Calculated properties

When CaLaZn2Ga2 (P-3m1) is calculated with DFT-r2SCAN, the absorptive part of the interband relative permittivity at 0.5 eV is 36, the absorptive part of the interband relative permittivity at 0.75 eV is 28, the absorptive part of the interband relative permittivity at 1 eV is 34, the absorptive part of the interband relative permittivity at 1.25 eV is 30, the absorptive part of the interband relative permittivity at 1.5 eV is 23 and the absorptive part of the interband relative permittivity at 2 eV is 17. We ran DFT-r2SCAN on D022 TaPd3 (I4/mmm) (at 600 K) and found that its frequency below which phonons contribute 50% of κ_L is 93 1/cm and its frequency below which phonons contribute 90% of κ_L is 162 1/cm. When Y4Sc (I4/mmm) is calculated with DFT-r2SCAN, the R at λ = 450 nm is 46 %, the R at λ = 550 nm is 50 %, the R at λ = 633 nm is 50 % and the R at λ = 650 nm is 51 %. We ran DFT-r2SCAN on Ti4Al (Imma) and found that its density of states at the Fermi level is 0.64 per eV per atom. When Na3WO3F3 (R3) is calculated with r²SCAN+D3(BJ)-ATM, the electron effective mass is 2.68 mₑ. We ran r²SCAN+U on copper(II) metavanadate (P-1) and found that its min. optical phonon freq. (Γ point) is 104 1/cm. When MnVF4 (Cmmm) (at 300 K) is calculated with r²SCAN+U, the v_median of heat carriers along the axis of largest κ is 2.7 km/s and the median lifetime of phonons carrying heat along the best-conducting direction is 4.8 ps. When Mg8PtCu2 (C2/m) is calculated with DFT-r2SCAN, the orbital-resolved DOS at E_F for Pt 5d (eV⁻¹ per Pt atom) is 0.14 and the orbital-resolved DOS at E_F for Cu 3d (eV⁻¹ per Cu atom) is 0.041. We ran r²SCAN+U on Mn5V(PO4)6 (P1) and found that its DOS effective mass m_d* of the conduction band is 1.5 mₑ, its CB effective density of states at 300 K is 4.5e+19 per cm³, its energy separation to the next conduction band of the same spin is 0.24 eV, its energy of the opposite-spin conduction band minimum above the CBM is 0.47 eV, its m_h* (DOS) is 15 mₑ and its N_v at 300 K is 1.4e+21 per cm³. When ZnIn2SnO6 (R3) is calculated with DFT-HSE06, the calculated direct band gap is 3.00 eV and the calculated electronic band gap E_g with SOC included is 2.97 eV. When Cd3Be2O5 (P21/c) is calculated with DFT-r2SCAN, the magnetization M is 0.0 Bohr magnetons per atom. When TlMgMnBr5 (C2/c) is calculated with r²SCAN+U+rVV10, the separation of the two highest valence bands in the VBM spin channel is 0.00 eV. When LiCl·H2O (Cmcm) is calculated with r²SCAN with HSE06 band edges (remark: only lower bounds), the Fermi-level limit for hole doping measured upward from the top of the valence band is 0.98 eV and the n-type doping limit below the CBM is 2.80 eV. When Ba2NiSi3 (P-62m) is calculated with DFT-r2SCAN (remark: metallic, and in good metals electrons carry most of the heat), the electronic thermal conductivity κ_e at 300 K estimated using the Wiedemann-Franz law is 14 W/mK, the Pugh's ductility index (B/G) is 1.67, the compressional wave velocity is 4.50 km/s, the transverse wave speed c_T is 2.60 km/s, the average acoustic velocity is 2.88 km/s, the Θ_D is 296 K and the minimum lattice contribution to the thermal conductivity is 0.64 W/mK. When a neutral W vacancy (site 3 of 3) in W3Mo (C2/m) (32-atom cell, Mo-rich) is calculated with r²SCAN+D3(BJ)-ATM (remark: doubtful), the defect formation energy is 3.6 eV. We ran r²SCAN+rVV10 with HSE06 band edges on the Pt (110)/AlP (110) interface (remark: this method failed a lab check: a barrier's change between two metals on one substrate) and found that its electron injection barrier is 0.840 eV and its hole injection barrier is 1.43 eV. When FePd12In3 (P4/mmm) is calculated with DFT-r2SCAN (remark: metallic, and in good metals electrons carry most of the heat), the Pugh's ductility index (B/G) is 3.65, the compressional wave velocity is 4.49 km/s, the transverse wave speed c_T is 2.01 km/s, the average acoustic velocity is 2.27 km/s, the Θ_D is 271 K and the minimum lattice contribution to the thermal conductivity is 0.76 W/mK. We ran DFT (LDA) on Pd_Ni in Ca2NiN2 (I4/mmm) (1 in 6) (remark: doubtful: the moment doesn't fit the electron count, so bands are partly filled on this k-mesh) and found that its calculated ε(lowest unoccupied) − ε(highest occupied) is 0.000 eV. When BaMnSb2 (I4/mmm) is calculated with r²SCAN+rVV10, the Ba 5p orbital occupancy per atom is 6.0, the mean energy of the filled barium 5p states measured from the Fermi level is -13.65 eV, the Mn 3d orbital occupancy per atom is 5.5, the mean energy of the filled manganese 3d states measured from the Fermi level is -3.64 eV, the Sb 5s orbital occupancy per atom is 1.8 and the mean energy of the filled antimony 5s states measured from the Fermi level is -9.12 eV. We ran DFT-r2SCAN on barium monosilicide (Cmcm) and found that its mean atomic volume is 32 Å^3/atom. As measured, it has a volume of 30.97 Å³/atom (diffraction). We ran r²SCAN+rVV10 on amorphous boron-nitrogen (74 at.% B and 26 at.% N, 2.911 g/cm3) (remark: a learned potential made the glass) and found that its harmonic heat capacity at 100 K is 0.109 J/g·K, its harmonic heat capacity at 150 K is 0.285 J/g·K, its harmonic heat capacity at 200 K is 0.501 J/g·K, its harmonic heat capacity at 250 K is 0.720 J/g·K, its harmonic heat capacity at 300 K is 0.923 J/g·K and its harmonic heat capacity at 400 K is 1.25 J/g·K. We ran DFT-HSE06 on the As 3d5/2 core level of ZrCuSiAs-type LaZnAsO (P4/nmm) and found that its core-electron binding energy (CEBE) measured from the VB top is 39.73 eV. We ran DFT-HSE06 on Sr2FeSbO6 (P2_1/c) and found that its largest sphere-integrated Fe moment magnitude is 4.05 Bohr magnetons. We ran r²SCAN+rVV10 on C16H8O3 (P-1) and found that its ΔE_hull is 292 meV per atom, its E_coh is 5.66 eV atom⁻¹ and its density is 1.49 g/cm^3.